Crystal & Symmetry & System & measured & Functional & Volume [A^3/atom] \\
\hline
NbRuMo2 & Imm2 & - & - & r2SCAN+SOC & 15.7 \\
MgCu2-type ZrZn2 & - & - & volume 16.86 Å³/atom (diffraction) & revPBE & 17.2 \\
monoclinic Sr2GaWO6 & No. 14 & - & - & r2SCAN+U & 12.2 \\
BAs0.369P0.631 & No. 216 & random solid solution & - & r2SCAN & 12.4 \\